{"formula": "tetragonal ScTaAg", "sg": "P4/nmm", "xc": "r²SCAN", "dip position in the reflection spectrum [nm]": 420, "minimum reflectance of the dip [%]": 46}
{"formula": "tetragonal MgYZn2Al", "sg": "I-4m2", "xc": "PBEsol", "cell volume per atom [A^3/atom]": 19.1}
{"formula": "a-Bi-Ti-Nb-O (cation ratio Bi:Ti:Nb = 49:31:20)", "xc": "r2SCAN+rVV10", "remark": "a learned potential made the glass; this method failed its lab check; its conductivities tend to be low", "Allen-Feldman thermal conductivity at 600 K [W m-1 K-1]": 0.793}
{"formula": "trigonal Hf2TiPt9", "sg": "P-3m1", "case": "-0.75% biaxial strain in the (0001) plane", "xc": "PET-OMAD-S (machine-learned potential)", "remark": "without LO-TO splitting", "ω_max(Γ) [cm⁻¹]": 206}
{"formula": "ZnPtF6", "sg": "R-3", "case": "Li on Zn's site, in the growth that favours it most", "xc": "r2SCAN with HSE06 band edges", "remark": "further charges may be stable", "defect formation energy E^f for a mid-gap Fermi level [eV]": -0.31}
{"formula": "orthorhombic Rh5Zn6Ga", "sg": "Immm", "xc": "r²SCAN", "4d-projected electron count per Rh site in the occupied bands": 8.8, "normalized first moment of the occupied Rh 4d projected density of states about EF [eV]": -2.28, "3d-projected electron count per Zn site in the occupied bands": 10, "normalized first moment of the occupied Zn 3d projected density of states about EF [eV]": -7.16, "4s-projected electron count per Ga site in the occupied bands": 1.4, "normalized first moment of the occupied Ga 4s projected density of states about EF [eV]": -7.32}
{"formula": "Sm3TiSb5", "sg": "P63/mcm", "xc": "r2SCAN+rVV10", "mean net atomic charge of Sm from Bader analysis [e]": 1.50, "mean net atomic charge of Ti from Bader analysis [e]": 1.22, "mean net atomic charge of Sb from Bader analysis [e]": -1.15}
{"formula": "rhombohedral Y2Pt6P", "sg": "R-3m", "xc": "r²SCAN", "product of resistivity and electron mean free path along the least favourable axis [×10⁻¹⁶ Ω m²]": 22.1}
{"formula": "triclinic ZnGa2TeSe3", "sg": "P1", "xc": "r²SCAN", "remark": "signs depend on the cell's orientation", "second-order nonlinear coefficient d33 [pm/V]": -3.72, "second-order nonlinear coefficient d31 [pm/V]": 1.51, "second-order nonlinear coefficient d16 [pm/V]": 1.31, "second-order nonlinear coefficient d22 [pm/V]": 0.99}
{"formula": "YRhZnGe2", "sg": "I-4m2", "xc": "r²SCAN", "Re(ε) at 633 nm": -0.86, "imaginary permittivity ε″ at 633 nm": 20}
{"formula": "monoclinic Zr2O2SeS", "sg": "P2_1", "xc": "r2SCAN+rVV10", "calculated density [g/cm³]": 5.63, "formation energy ΔEcp relative to the most competing phases [meV per atom]": 12, "cohesive energy Ec [eV/atom]": 6.66}
{"formula": "C8H24Cl2S2Sb2Sn", "sg": "P21/c", "case": "119Sn Mössbauer spectrum", "xc": "r2SCAN+rVV10", "δ(Sn) relative to CaSnO3 or SnO2 [mm/s]": 1.56, "quadrupolar splitting for Sn [mm/s]": 4.17, "Vzz(Sn) [×10²¹ V/m²]": -50.1, "ηQ(Sn)": 0.15}
{"formula": "Sm2Ti2O5S2", "sg": "I4/mmm", "xc": "HSE06+D3", "cell volume per atom [A^3/atom]": 14.8, "expt.": "volume 15.22 Å³/atom (diffraction)"}
{"formula": "monoclinic RhGeTe4", "sg": "C2/m", "xc": "r2SCAN+rVV10", "R(450 nm) [%]": 61, "R(550 nm) [%]": 62, "R(633 nm) [%]": 61, "R(650 nm) [%]": 62}
{"formula": "wurtz-stannite Li2CdGeO4", "xc": "r²SCAN", "shortest Ge–O bond length [Å]": 1.76, "shortest Li–O bond length [Å]": 1.94, "shortest Cd–O bond length [Å]": 2.17}
{"formula": "cubic Sr4GeP4", "sg": "P-43n", "xc": "r2SCAN and r2SCAN+rVV10", "high-frequency dielectric constant ε∞": 7.53, "vibrational part of the static dielectric constant": 7.62, "refractive index (RI)": 2.74, "Δn": 0.000, "reflectance in the transparent region below the gap": 0.217, "electronic polarizability [Å³ per formula unit]": 39.8}